Calculations on Si₂GeSn (Fmm2) (at 3 GPa) with PBEsol on HSE06 bands + SOC yield a hole mobility μ_h at 300 K (averaged over directions) of 1151 cm² V⁻¹ s⁻¹.

In the lab, unstrained ZnSiP2 (I-42d) shows a hole mobility of 25 cm²/(V s) (295 K). With PBEsol on HSE06 bands + SOC, we obtain for chalcopyrite zinc silicon phosphide (+1% biaxial strain in the (100) plane) (remark: doubtful) a hole mobility μ_h at 300 K (averaged over directions) of 268.7 cm² V⁻¹ s⁻¹, a ⟨μ_h⟩ in the strained plane (300 K) of 264.9 cm² V⁻¹ s⁻¹ and a p-type carrier mobility at 300 K, perpendicular to the plane of applied strain of 276.1 cm² V⁻¹ s⁻¹.

Calculations on boron monoselenide (P3̄m1) with PBEsol on HSE06 bands + SOC (remark: doubtful) yield a hole mobility μ_h at 300 K (averaged over directions) of 247.6 cm² V⁻¹ s⁻¹ and a basal-plane μ_p at 300 K of 136.0 cm² V⁻¹ s⁻¹.